DFT results

Q: What does r²SCAN+rVV10 give for Sc(OH)2Br (P-3m1)?
A: The energy of formation is -2.0 eV per atom.

Task: estimate the DFT (r2SCAN) result for Ga2RuCo (Fm-3m, #225).
Answer: cohesive energy 4.44 eV/atom

Task: estimate the VASP (PBEsol with hybrid band edges) result for SnS grown at 700 °C (anion share 1) with Na at a doping level of 10^16.4 cm⁻³ (remark: in holes, at the solubility limit).
Answer: log10 of the doping limit per cm³ 20.55

Q: What does DFT (PBE) give for CaC2 (Immm, #71)?
A: The density is 3.33 g/cm³, the energy above competing phases is 229 meV/atom, the cohesive energy is 5.67 eV/atom and the states at Fermi level is 0.25 per eV per atom.
Experimentally, CaC2 (C11 tetragonal, I4/mmm) has a density of 2.22 g/cm³.

Task: estimate the r²SCAN+U result for Fe2BaO4 (P2_1, #4).
Answer: density 4.57 g/cm³ and energy above competing phases 12 meV/atom
Experiment gives Fe2BaO4 (hexagonal, P63/mmc) a density of 4.78 g/cm³ (298 K, X-ray).

Task: estimate the r²SCAN+rVV10 result for RuNaBrF5 (P-1, #2).
Answer: density 3.80 g/cm³ and cohesive energy 3.76 eV/atom

Task: estimate the PBEsol+SOC result for zinc-blende CdSe (F-43m) (at 2 GPa).
Answer: calculated band gap 0.4 eV
Measurements on CdSe (zincblende, F-43m) at ambient pressure find a band gap of 1.7 eV (300 K).

Task: estimate the DFT (r2SCAN) result for Ru2HoGe2 (I4/mmm, #139) (remark: 4f moments left out).
Answer: net moment 0.0 μB per atom

Q: What does DFT (r2SCAN) give for Ga8CeK (P4/mmm, #123)?
A: The energy of formation is -0.4 eV per atom.

Q: What does DFT (PBEsol) give for V3HfN4 (P4/mmm, #123) (on the lattice of HfTi3N4)?
A: The mean distance to the nearest neighbour is 2.041 Å and the mean distance from the V site to its 6 nearest neighbours is 2.142 Å.

Task: estimate the DFT (r2SCAN) result for SrRbF3 (Pnma, #62).
Answer: density 4.06 g/cm³ and cohesive energy 4.69 eV/atom

Q: What does MS2 give for hcp Cd (at 2 GPa)?
A: The calculated band gap is 0.0 eV.
As measured, Cd (P63/mmc) at ambient pressure has a band gap of 0 eV (a metal, no gap).

Task: estimate the r²SCAN+rVV10 result for ZnSrSb2 (I4/mmm, #139).
Answer: volume 27 Å³ per atom
As measured, ZnSrSb2 (Pnma) has a volume of 28.08 Å³/atom (diffraction).

Task: estimate the DFT (r2SCAN) result for BaUO3 (Pnma).
Answer: calculated least direct gap 0.52 eV

Task: estimate the DFT (r2SCAN) result for epsilon-ZrH2 (I4/mmm) (-3.6% uniaxial strain along [100], other dimensions held).
Answer: electron-phonon coupling constant λ 0.241 and electrons' mean free path at 300 K 12.58 nm

Task: estimate the GFN1-xTB (tight binding) result for 3C-SiC (F-43m, #216) (+1.6% uniaxial strain along [110]).
Answer: mean electron mass 0.44 electron masses
Experimentally, unstrained SiC (zincblende, F-43m) has an electron mass of 0.31 m_e.

Task: estimate the DFT (PBE) result for Ir2Nb3Si3 (Cmcm, #63) (no spin).
Answer: density 10.10 g/cm³, cohesive energy 6.90 eV/atom and states at Fermi level 0.53 per eV per atom

Q: What does PBE+D3(BJ)-ATM give for a (11-20)-oriented surface of wurtzite AlAs (P6_3mc, #186) (10.0 Å film)?
A: The calculated smallest direct gap is 1.750 eV.
As measured, bulk AlAs (F-43m) has a smallest direct gap of 3.13 eV.

Task: estimate the DFT (r2SCAN) result for UCr2SrO6 (Pmn2_1, #31).
Answer: calculated least direct gap 0.98 eV

Q: What does DFT (r2SCAN) give for CuLuSb2 (P4/nmm, #129)?
A: The energy of formation is -0.6 eV per atom.

Task: estimate the r²SCAN+rVV10 result for UAgCaCl6 (P-3, #147).
Answer: calculated least direct gap 1.32 eV

Q: What does PBEsol, Reuss's bound at 300 K give for zinc-blende BeSe?
A: The Reuss bulk modulus at 300 K by PBEsol is 77 GPa.
Experiment gives it a bulk modulus of 92.2 GPa (zinc blende (B3), powder, 300 K).

Task: estimate the hybrid DFT (HSE06) result for GaAlTe2 (Pna21).
Answer: calculated least direct gap 1.62 eV

Q: What does r²SCAN+rVV10 give for PtHfNa2Sb2 (P-4m2, #115)?
A: The density is 7.65 g/cm³, the cohesive energy is 4.07 eV/atom and the states at Fermi level is 0.03 per eV per atom.

Q: What does rSCAN give for AlSc2N3 (P3m1, #156) (remark: doubtful)?
A: The hole mass (harmonic mean over directions) is 2.708 m_e.

Q: What does r²SCAN+D3(BJ) give for an ultrathin sheet of InS (P6_3/mmc, #194) (3 layers)?
A: The cleavage energy is 0.3 J/m².

Q: What does VASP (PBEsol) give for GaAs grown at 900 °C (anion share 0.5) with Be at a doping level of 10^20.18 cm⁻³?
A: The log10 of the holes per cm³ is 20.18, the acceptor level is 0.0202 eV and the supersaturation is -0.378 eV.

Q: What does PBEsol, with HSE06's band energies give for RbH (Pm-3m, #221) (carriers: holes)?
A: The hole mobility from full matrix elements, along the best axis is 140 cm²/(V s), the weighted hole mobility, the mobility times the density-of-states mass to the power 3/2 is 53 cm²/(V s), the momentum relaxation time of holes is 43 fs, the acoustic phonons' share of the holes' resistance is 10 % and the holes' density-of-states mass on HSE06's bands is 0.53 mₑ.

Q: What does PET-OMat-S (machine-learned potential) give for MoTa2CN2 (Amm2, #38)?
A: The lowest optical phonon at the zone centre (negative if imaginary) is 166.6 cm⁻¹.

Task: estimate the DFT (r2SCAN) result for Bi2Hg2Ba (P4/nmm, #129).
Answer: net moment 0.0 μB per atom

Task: estimate the r²SCAN+rVV10 result for LiN3 (C2/m, #12).
Answer: change of the mean refractive index with pressure 13.54 10⁻³ per GPa, largest acousto-optic figure of merit for longitudinal sound 14.05 10⁻¹⁵ s³/kg and largest Brillouin figure n⁷p²/ρv 1659.6 10⁻⁹ m² s/kg

Q: What does DFT (r2SCAN) give for rutile GeO2?
A: The elastic constant C33 is 613.6 GPa, the elastic constant C44 is 161.4 GPa, the Poisson's ratio (Hill average) is 0.265, the longitudinal speed of sound in a polycrystal is 8.750 km/s, the transverse speed of sound in a polycrystal is 4.946 km/s and the elastic Debye temperature is 775.7 K.
Experiment gives GeO2 (P42/mnm) a C33 of 599.4 GPa (single crystal, ultrasonics), a C44 of 161.5 GPa (single crystal, ultrasonics), a Poisson's ratio of 0.26 (tetragonal, isotropic average), a longitudinal speed of sound of 8.56 km/s (rutile, 298 K), a transverse speed of sound of 4.902 km/s (rutile, 293 K, Hill average of single-crystal elastic constants, ultrasonic pulse) and a Debye temperature of 773.3 K (rutile, 293 K, from elastic constants, Hill average of single-crystal elastic constants, ultrasonic pulse).